KAcHfO4 (I4mm) was studied in r²SCAN, where its electron effective mass m* equals 0.63 mₑ.

Mo2S3Te (C2/m) was studied in rVV10, where its formation enthalpy equals -0.75 eV atom⁻¹.

Within r²SCAN+rVV10, glassy Hf0.6Sc0.3Al0.1O1.08N0.48 (remark: a learned potential made the glass) is found to have an amorphous limit of thermal conductivity (Cahill–Pohl) at room temperature of 0.99 W m⁻¹ K⁻¹, a Cahill–Pohl κ_min(T → ∞) of 1.1 W m⁻¹ K⁻¹, a longitudinal sound velocity vl of 5.24 km s⁻¹ and a transverse elastic wave velocity of 2.78 km s⁻¹.

SrMg2Hf2O7 (I4/mmm) was studied in HSE, where its calculated minimum direct band gap equals 5.83 eV, its calculated band gap with SOC equals 5.31 eV and its calculated SOC-corrected minimum direct gap equals 5.72 eV.

Within r²SCAN+rVV10 with HSE06 band edges, Nb on W's site in WMoTe2Se2 (P-6m2) is found to have a (1-/0) acceptor level above the valence band of 0.07 eV and a (1-/0) acceptor level below the conduction band of 0.98 eV.

Within r²SCAN, VRuIrPt (Pmmm) is found to have an Im ε_inter at ħω = 0.5 eV of 45, an Im ε_inter at ħω = 0.75 eV of 67, an Im ε_inter at ħω = 1 eV of 73, an Im ε_inter at ħω = 1.25 eV of 70, an Im ε_inter at ħω = 1.5 eV of 59 and an Im ε_inter at ħω = 2 eV of 51.

Within r²SCAN + SOC, NdAgPb (P63mc) (remark: The undoped crystal's own electrons and holes change the coefficient by 10 μV/K or more up to 10²⁰ per cm³ at 300 K, up to 10²⁰ at 600 K and up to 10²⁰ at 900 K, and the second set's often at heavier doping and lower temperature too. Those values, of which some even have their sign reversed, hang on the overlap, and on giving electrons and holes the same relaxation time. r2SCAN can close a real gap. In the DFT code and without spin-orbit coupling, HSE06 gives these bands no gap) is found to have a Seebeck coefficient α at room temperature without doping of -21 μV/K, a Seebeck coefficient α at 600 K without doping of -31 μV/K and a Seebeck coefficient α at 900 K without doping of -33 μV/K.

AgVOF4 (P21/c) was studied in r²SCAN, where its volume equals 13.0 Å³/atom.

beta-hafnium molybdate ((001) plane strained biaxially by +2%) was studied in GGA-PBEsol (remark: without LO-TO splitting), where its highest optical phonon frequency at Γ equals 1005 cm^-1.

In12SnBi7 (R-3) was studied in r²SCAN+rVV10, where its density of states at the Fermi level with spin-orbit coupling equals 0.42 per eV per atom.

Within r²SCAN, ZrRhZn (Cmcm) is found to have a DOS at the Fermi level of 0.47 per eV per atom.

Within r²SCAN+rVV10, MoS2 (P-6m2) is found to have a volume of 18.6 Å³/atom. When MoS2 (R3m) is measured, the volume is 17.61 Å³/atom (diffraction).